Computed values

crystal & space group & case & functional & remark & average volume per atom [Å³/atom] & measured \\
\hline
RhOF & Pmn21 & - & r²SCAN & - & 11.1 & - \\
MgPd4Zn2Ga & Cmmm & - & PBEsol & doubtful: it relaxed to a cell whose proportions differ from the given one's by over 8% & 14.2 & - \\
Mo2IrSi3 & P4/mmm & - & TM & - & 13.5 & - \\
LaCu2AlSi & P4/nmm & - & r²SCAN & - & 17.8 & - \\
hexagonal Sb2Te & P-3m1 & - & r2SCAN+D3(BJ) & - & 31.7 & - \\
B3 TiN & - & - & r²SCAN & - & 12.0 & TiN (Fm-3m): volume 9.51 Å³/atom (diffraction) \\
BaGeTeO6 & P312 & - & HSE06 & - & 14.6 & - \\
GdNbSiN4 & Cc & - & r2SCAN+rVV10 & - & 14.5 & - \\
NaRh2NbO6 & R-3 & no spin & r²SCAN & - & 11.6 & - \\
NbRh2Cu & P4/mmm & - & LDA & - & 13.6 & - \\
Ca3Ni3Zn & Cmcm & - & r2SCAN+rVV10 & - & 19.4 & - \\
Ta2CrFe & Cmcm & - & r²SCAN & - & 14.8 & - \\
Mg2HgZnS4 & Cm & - & PBEsol & - & 22.3 & - \\
NaBiW2S8 & C2/m & - & PET-MAD-S 1.6 (machine-learned potential) & - & 22.8 & - \\
Li5USe5 & C2/m & - & r²SCAN & - & 23.1 & - \\
Ti3Sb & Pm-3n & - & PBEsol & - & 17.1 & volume 17.76 Å³/atom (diffraction) \\